DFT results

r2SCAN gives Cu (+0.5% biaxial strain in the (110) plane) a cell volume per atom of 11.5 Å^3/atom. As measured, unstrained Cu (Fm-3m) has a volume of 11.81 Å³/atom (diffraction).

r2SCAN+rVV10 shifted to the HSE06 gap gives monoclinic C7H5ClN4O in P21/c a long-wavelength limit of the optical refractive index n∞ of 1.80, an optical permittivity ε_opt of 3.24, a refractive index at 589 nm of 1.85, a long-wavelength refractive-index anisotropy of 0.296, a Δn at 589 nm of 0.333 and a reciprocal dispersive power of 23.

r2SCAN predicts that tetragonal GaIn12Sr2 in P4/nbm has a theoretical electronic band gap of 0.00 eV.

SevenNet-0 (machine-learned potential) predicts that RuCoAg2Al6 in P3m1 (on the lattice of RuCoCu2Al6) has a C44 of 36.08 GPa, a Poisson's ratio from the Hill-averaged bulk and shear moduli of 0.402, a vL (polycrystal) of 6.646 km/s, an isotropic aggregate VS of 2.692 km/s and a Debye temperature from elastic constants of 370.3 K.

r2SCAN+rVV10, for the best-conducting or the mean polarisation gives Sc2Ni in Fd-3m (remark: above a zero of ε1 at 1.12 eV that is too damped to count) a lowest plasmon energy (best-conducting or mean polarization) of 13.14 eV.

r2SCAN+rVV10 with HSE06 band edges gives a C substitutional on O (CO) in rhombohedral WBi6O12 in R-3 (site 18f at 0.04 0.17 0.88, in the growth that favours it most) (remark: further charges may be stable) a formation energy (charge +3, Fermi level at VBM) of 0.44 eV, a formation energy (charge +2, Fermi level at VBM) of 1.69 eV, a formation energy (charge +1, Fermi level at VBM) of 3.70 eV, a formation energy (charge 0, Fermi level at VBM) of 6.20 eV and a formation energy (charge -1, Fermi level at VBM) of 7.54 eV.

WC predicts that Ba2SrScO6 in Fm-3m (at 8 GPa) has a theoretical electronic band gap of 0.00 eV.

r2SCAN+rVV10 and r2SCAN predicts that monoclinic Rb3BS3 in P21/c has a wavenumber of the most intense infrared band of 802 cm-1, an integrated intensity of the strongest infrared absorption band of 614 km/mol, a sum of IR intensities of 1948 km/mol and a highest polar LO phonon frequency of 832 cm-1.

r2SCAN predicts that tetragonal Ni2TiMgSb2 in I-42d has an energy separation between the two highest valence bands of 0.05 eV.

r2SCAN+U gives Ca4CoO6 in R-3c an absolute value of eQV_zz/h at the oxygen nucleus of 6.23 MHz and a highest-frequency O NQR line of 1.84 MHz.

PET-MAD-S 1.6 (machine-learned potential) gives orthorhombic HgCd3Se4 in Pmn21 a heat of formation of -0.64 eV atom⁻¹.

DD-r2SCANH gives ε-VO(PO4) in Cc a theoretical electronic band gap of 4.17 eV.